Calculated properties

[r2SCAN + spin-orbit coupling] NiPt (Cmcm): spin magnetization μ₀M = 0.60 T; vs measured: Ni0.5Pt0.5 (alloy, Fm-3m): saturation moment per atom = 0.22 μB (average moment per atom)
[HSE06+D3] HI3 (P21/m), at 6 GPa: volume = 27 A^3/atom
[r2SCAN+rVV10] Cl₄Nb (C2/m): largest phonon frequency in the Brillouin zone = 444 cm⁻¹, highest Γ-point LO phonon wavenumber = 444 cm⁻¹, average phonon frequency ⟨ω⟩ = 199 cm⁻¹, first-moment Debye temperature = 381 K, largest phonon band gap = 30 cm⁻¹, phonon zero-point energy EZP = 36.9 meV atom⁻¹
[r2SCAN] ordered Ba₀.₅Sr₀.₅AgIn (P3̄m1): bulk modulus B = 36 GPa
[r2SCAN] Hf₂PS (R3m): Hf 5d PDOS at EF (states/eV/Hf atom) = 0.90, P 3p PDOS at EF (states/eV/P atom) = 0.16, S 3p PDOS at EF (states/eV/S atom) = 0.080
[r2SCAN] GaGe₂Pt₇ (I4/mmm): germanium 4s occupation number per atom = 1.4, occupied Ge 4s band center relative to the Fermi level = -10.28 eV, germanium 4p occupation number per atom = 2.8, occupied Ge 4p band center relative to the Fermi level = -5.15 eV
[r2SCAN+rVV10] Br₂CsI (Pnma), (100)-oriented surface: surface energy σ = 0.2 J/m2
[r2SCAN] CuNpO₄ (P2₁/c): elastic stiffness C44 = 61.8 GPa, elastic stiffness C55 = 33.9 GPa, elastic stiffness C66 = 110 GPa, elastic stiffness C15 = 18.3 GPa, elastic stiffness C25 = -18.8 GPa, elastic stiffness C35 = 1.5 GPa
[r2SCAN] CFLaO₃ (P6̄2m): lanthanum 5d occupation number per atom = 1.0, occupied La 5d band centre relative to the VBM = -4.02 eV, lanthanum 4f occupation number per atom = 0.2, occupied La 4f band centre relative to the VBM = -2.90 eV, carbon 2p occupation number per atom = 1.4, occupied C 2p band centre relative to the VBM = -5.89 eV
[r2SCAN] Sc2Zr2O7 (C2/m): electronic contribution to the dielectric constant = 3.86, n = 1.96, optical anisotropy Δn = 0.055, below-bandgap Fresnel reflectance = 0.106, electronic polarisability = 18.8 Å³ per formula unit, highest polar longitudinal optical phonon frequency = 988 cm⁻¹
[r2SCAN] ordered Mn₅Ge₁.₅Si₁.₅ (P6̄2m): silicon 3p occupation number per atom = 3.2, occupied Si 3p band center relative to the Fermi level = -4.17 eV
[r2SCAN] Co₄Fe₃In (P4/mmm): net magnetic moment μ = 1.9 Bohr magnetons per atom
[an independent-particle absorption spectrum (r2SCAN, shifted to HSE06's gap)] Mn3WO6 (R-3), gap: HSE06, wavelength: 589, thickness: 500: calculated absorption onset relative to the band gap = 0.07 eV, real refractive index (589 nm) = 2.56, birefringence at a wavelength of 589 nm = 0.033
[r2SCAN] Ba₂Ga₃PdZn₄ (P4̄m2): ε′(633 nm) = -5.7, imaginary part of the dielectric function at 633 nm = 18
[LDA] H₆IrNaPb (P3m1): calculated direct band gap = 2.196 eV
[r2SCAN+rVV10] BMg (R3̄m): net magnetic moment μ = 0.0 Bohr magnetons per atom
[r2SCAN+U] FeMg₂O₆Ta (R3): root-mean-square displacement of Mg along one axis at 0 K = 0.049 angstrom, root-mean-square displacement of Fe along one axis at 0 K = 0.038 angstrom, root-mean-square displacement of Ta along one axis at 0 K = 0.027 angstrom, root-mean-square displacement of O along one axis at 0 K = 0.053 angstrom
[r2SCAN] C₂PSTi₄ (P6̄m2): interband ε2 at 0.5 eV = 25, interband ε2 at 0.75 eV = 29, interband ε2 at 1 eV = 28, interband ε2 at 1.25 eV = 26, interband ε2 at 1.5 eV = 21, interband ε2 at 2 eV = 18
[r2SCAN with HSE06 band edges] HfNi on amorphous Al2O3 (remark: a learned potential made the glass; doubtful): p-type Schottky barrier = 4.563 eV
[PBEsol] NiAu3 (C2/m), Zn substituting for Ni, 1 in 8: average DOS within approximately ±0.4 eV of the Fermi level = 0.658 states/eV per atom
[r2SCAN with HSE06 band edges] BeCu₂Se₄Si (I4̄2m), Cu_Be, at the allowed chemical potentials that minimize its formation energy: defect formation energy at the valence band maximum (q = 0) = 0.24 eV, defect formation energy at the valence band maximum (q = -1) = 0.37 eV
[r2SCAN+rVV10] P63mc ZnO(10-10) on 6H SiC(0001)A, fit 2: work of separation per unit area = 4.58 J/m2, shortest interatomic distance across the interface = 1.67 angstrom
[r2SCAN+rVV10] AgReBr6 (R-3): net magnetic moment μ = 0.2 Bohr magnetons per atom
[r2SCAN] CZnZr₂ (P6₃/mmc): formation energy = -0.6 eV per atom
[HSE06 + spin-orbit coupling] ordered Hg₀.₅Zn₀.₅Te (Pmn2₁): a-axis Seebeck coefficient αa (undoped, T = 600 K) = -314 uV/K, a-axis Seebeck coefficient αa (undoped, T = 900 K) = -204 uV/K, Seebeck coefficient Sb of the undoped material at 600 K = -522 uV/K, Seebeck coefficient Sb of the undoped material at 900 K = -350 uV/K, Seebeck coefficient Sc of the undoped material at 600 K = -436 uV/K, Seebeck coefficient Sc of the undoped material at 900 K = -285 uV/K
[r2SCAN+rVV10] AuBa₆Rh (C2/m): area-normalized exfoliation energy = 36.5 meV Å⁻², exfoliation energy E_exf = 266 meV atom⁻¹, Fermi-level DOS of the isolated layer = 0.87 per eV per atom, monolayer work function = 2.33 eV, monolayer thickness between outermost atomic centers = 4.21 angstrom
[r2SCAN+U] AlIrMnO₆ (P3̄1c), at a temperature of 600 K: median free path of the heat carriers = 13 nm, median heat-carrier speed = 3.6 km/s, median lifetime of the phonons responsible for heat conduction = 3.7 ps
[r2SCAN] AuMgZr₂ (P4mm): interband ε2 at 3 eV = 13, interband ε2 at 5 eV = 6.6
[r2SCAN] LaLuN₂ (R3̄m): crystallographic density Dx = 8.975 g/cc, mean nearest-neighbour distance = 2.474 angstrom, unit-cell parameter a = 3.535 angstrom, c = 17.53 angstrom, avg. NN distance at the N site (3 neighbors) = 2.436 angstrom
[r2SCAN+D3(BJ)] GaAlNBi (Pmn21), +1.2% biaxial strain in the (010) plane: unit-cell parameter a = 3.230 angstrom, cell length b = 9.357 angstrom, c = 5.313 angstrom, crystallographic density Dx = 6.613 g/cc, mean nearest-neighbour distance = 2.129 angstrom, distance from nitrogen to the closest atom in its first coordination shell = 1.875 angstrom
[r2SCAN] Eu(SO4)(OH) (P21/c): elastic stiffness C11 = 133 GPa, elastic stiffness C12 = 45.8 GPa, elastic stiffness C13 = 75.4 GPa, elastic stiffness C22 = 154 GPa, elastic stiffness C23 = 61.1 GPa, elastic stiffness C33 = 84.7 GPa
[HSE06] LaCuO3 (P4/mbm): maximum magnitude of the atomic-sphere moment μ(Cu) = 0.98 Bohr magnetons